Comparing methods with experiment: shear modulus

### dhcp Nd
| source | value | notes |
|---|---|---|
| measured | 16.3 GPa | α, 298 K |
| r2SCAN | 18 GPa | calculated |

### CdTiO3 (Pnma)
| source | value | notes |
|---|---|---|
| measured | 98 GPa | perovskite, isotropic aggregate value |
| PBEsol | 91.28 GPa | calculated |
| r2SCAN | 98 GPa | calculated |
| HSE06 | 101.1 GPa | calculated |

### Cs-I
| source | value | notes |
|---|---|---|
| measured | 0.647 GPa | A2 (bcc) |
| measured | 0.67 GPa | bcc, 298 K, annealed |
| measured | 0.66 GPa | bcc |
| measured | 0.65 GPa | bcc |
| r2SCAN | 0.66 GPa | calculated |
| PBE | 0.62 GPa | calculated |
| LDA | 0.91 GPa | calculated |

### Zr3Al3C5 (P63/mmc)
| source | value | notes |
|---|---|---|
| measured | 157 GPa | ceramic |
| PBEsol | 161 GPa | calculated |
| LDA | 167 GPa | calculated |
| r2SCAN | 166 GPa | calculated |

### NbBe12 (I4/mmm)
| source | value | notes |
|---|---|---|
| measured | 85.8 GPa | D2b, highly anisotropic compound |
| r2SCAN | 148 GPa | calculated |

### wadsleyite (Mg2SiO4) (Imma)
| source | value | notes |
|---|---|---|
| measured | 113.9 GPa | wadsleyite, polycrystal, anhydrous, resonance ultrasound spectroscopy |
| measured | 111 GPa | wadsleyite, polycrystal, 298 K, ultrasonic interferometry |
| r2SCAN | 115 GPa | calculated |
| r2SCAN+rVV10 | 117 GPa | calculated |

### Eu3Fe5O12 garnet
| source | value | notes |
|---|---|---|
| measured | 74.5 GPa | garnet, 298 K, Hill average of single-crystal stiffnesses |
| PBE | 54.6 GPa | calculated |
| r2SCAN | 71.5 GPa | calculated |
| PBE0 | 77.5 GPa | calculated |

### cementite (Fe3C)
| source | value | notes |
|---|---|---|
| measured | 74 GPa | laser ultrasonics at room temperature |
| rVV10 | 64.1 GPa | calculated |
| revPBE+D3 | 86.8 GPa | calculated |
| optB86b-vdW | 75.3 GPa | calculated |